Q: What does HSEsol give for Bi1 Cl6 Cs2 Cu1 in P4mm?
A: The computed least direct gap is 1.15 eV and the density is 4.33 g/cm³.

Task: estimate the phonons alone in r²SCAN, at 300 K result for RbBaNiH6 in F-43m.
Answer: mean free path of electrons at 300 K in r2SCAN 13.2 nm

Q: What does PBE+D4 give for fcc aluminum ((001) biaxial strain, ε = -0.75%) (remark: doubtful: the k-mesh, or the interpolation on it, may be too coarse)?
A: The volume is 16 Å³ per atom.
As measured, unstrained Al (Fm-3m) has a volume of 16.60 Å³/atom (diffraction).

Task: estimate the r²SCAN result for rhenium tetrachloride in Pm$\bar{3}$m.
Answer: net moment 0.0 μB per atom

Q: What does PBEsol rigid separation give for TiN on 2.9 nm HfO2 and 0.4 nm SiO2, cap plane with 1 Al and 1 Y, contact plane with 1 Pt?
A: The work of separation is 7.25 J/m².

Q: What does HSE (25% exact exchange, 33% in cubic BN) defect energies in mass action give for BAs, doped with 10^19.34 cm⁻³ Be, grown at 875 °C with anion share 0?
A: The log10 of the holes per cm³ is 19.34, the log10 of the solubility per cm³ is 19.01 and the supersaturation is 0.153 eV.

Q: What does MACE-MPA-0 (machine-learned potential) give for Cu1 Zr1 in P4/nmm?
A: The energy of formation is -0.1 eV per atom.

Q: What does optB86b-vdW give for ordered W$_{0.5}$Mo$_{0.5}$Te$_{2}$ in P$\bar{6}$m2?
A: The density is 8.62 g/cm³ and the energy above competing phases is 13 meV/atom.

Q: What does PBEsol give for Fe1 Ni1 Pt2 in Pmmm?
A: The lattice constant a is 2.676 Å, the lattice constant b is 3.639 Å, the lattice constant c is 5.384 Å, the density is 15.98 g/cm³, the mean distance to the nearest neighbour is 2.627 Å and the mean distance from Fe to its 12 nearest neighbours is 2.651 Å.
Measurements on Fe1 Ni1 Pt2 (ferronickelplatinum, P4/mmm) find a density of 15.39 g/cm³ (calculated from X-ray cell).

Q: What does r²SCAN give for Ac1 Al1 O3 in Pm$\bar{3}$m?
A: The density is 8.71 g/cm³, the energy above competing phases is -111 meV/atom and the cohesive energy is 6.72 eV/atom.

Q: What does r²SCAN+D4 give for 1T-GeS2 in P-3m1?
A: The density-of-states mass of the electrons is 1.69 mₑ, the electrons' least distance to the next band, among the states near their edge is 4.14 eV, the electron mass in the lightest direction is 0.30 mₑ, the electron mass in the heaviest direction is 1.32 mₑ, the electrons' distance to the next band at their edge is 4.37 eV and the density-of-states mass of the holes is 3.65 mₑ.

Task: estimate the r²SCAN result for Au1 Cu1 Te2 in Pmm2.
Answer: density 8.53 g/cm³, energy above competing phases 104 meV/atom, cohesive energy 2.95 eV/atom and states at Fermi level 0.36 per eV per atom

Task: estimate the r²SCAN result for CoRh2Zn in I-4m2.
Answer: computed band gap 0.0 eV

Q: What does an estimate of Eu²⁺'s light (r²SCAN+U ΔSCF and a learned potential's force constants, scaled to measurement) give for Al1 K4 Na1 S4 in I$\bar{4}$?
A: The estimated energy of Eu²⁺'s 5d-4f emission is 0.91 eV.

Task: estimate the LDA result for Hf2ZrCN2 in P-3m1.
Answer: energy of formation -1.8 eV per atom

Task: estimate the r²SCAN result for Ta3TeSe5 in P3m1.
Answer: energy of formation -0.8 eV per atom